When tetragonal Cu₂Sm₃NdO₈ in P4mm is calculated with HSE06 hybrid DFT (remark: 4f levels left out), the calculated lowest direct bandgap is 2.88 eV.
We ran HSE06 hybrid DFT on wurtzite InP in P63mc and found that its calculated lowest direct bandgap is 1.48 eV and its calculated E_gap with SO coupling is 1.45 eV. When InP (P63mc) is measured, the band gap is 1.42 eV (nanostructure, 300 K, photoluminescence).
We ran HSE06 hybrid DFT on MgIn2Te4 in I-42m and found that its calculated lowest direct bandgap is 1.52 eV, its calculated E_gap with SO coupling is 1.23 eV and its calculated direct gap Eg,dir with spin-orbit coupling included is 1.23 eV.
When Se3S2 in Cc is calculated with HSE06 hybrid DFT, the calculated lowest direct bandgap is 2.57 eV and the calculated E_gap with SO coupling is 2.37 eV.
When KPb2Cl5 in P21/c is calculated with r²SCAN+D3 (remark: it relaxed far from the starting structure), the calculated lowest direct bandgap is 4.21 eV. Experimentally, it has a band gap of 4.79 eV (monoclinic).
We ran r²SCAN+U on monoclinic Mn₂Cu₂O₇ in C2/c and found that its calculated lowest direct bandgap is 0.59 eV.
We ran r²SCAN+rVV10 on SrSe2 in I4/mcm and found that its calculated lowest direct bandgap is 1.89 eV.
When Cs2CaYbP2 in P-4m2 is calculated with HSE06 hybrid DFT, the calculated lowest direct bandgap is 1.50 eV, the calculated E_gap with SO coupling is 0.90 eV and the calculated direct gap Eg,dir with spin-orbit coupling included is 0.93 eV.
When rhombohedral Mn₃GeO₆ in R3 is calculated with r²SCAN+U, the calculated lowest direct bandgap is 1.31 eV.
We ran HSE06 hybrid DFT on cubic PaCu₆O₈Cl in Fm3̄m and found that its calculated lowest direct bandgap is 3.31 eV and its calculated E_gap with SO coupling is 3.09 eV.
When hexagonal Zn₂CuCa₂P₃ in P6₃/mmc is calculated with r²SCANh, the calculated lowest direct bandgap is 1.29 eV, the calculated density is 4.07 g/cm³ and the energy relative to the most stable decomposition products is -1 meV/atom.
We ran HSE06 hybrid DFT on tetragonal Be₃MgTe₄ in I4̄2m and found that its calculated lowest direct bandgap is 2.76 eV.
We ran HSE06 hybrid DFT on rhombohedral MnAgCl₃ in R3̄ and found that its calculated lowest direct bandgap is 4.03 eV.
When monoclinic NbSe₂Br₂ in C2/m is calculated with GW (G0W0@r²SCAN), the calculated lowest direct bandgap is 2.06 eV, the Z(VBM) is 0.75, the quasiparticle residue at the bottom of the conduction band is 0.77, the calculated E_gap with SO coupling is 2.02 eV and the calculated direct gap Eg,dir with spin-orbit coupling included is 2.05 eV.
When rhombohedral BaTa₂O₁₁P₂ in R3̄m is calculated with HSE06 hybrid DFT, the calculated lowest direct bandgap is 4.35 eV, the calculated E_gap with SO coupling is 4.27 eV and the calculated direct gap Eg,dir with spin-orbit coupling included is 4.27 eV.
When trigonal AgRbGeF₆ in P312 is calculated with r2SCAN meta-GGA, the calculated lowest direct bandgap is 3.48 eV.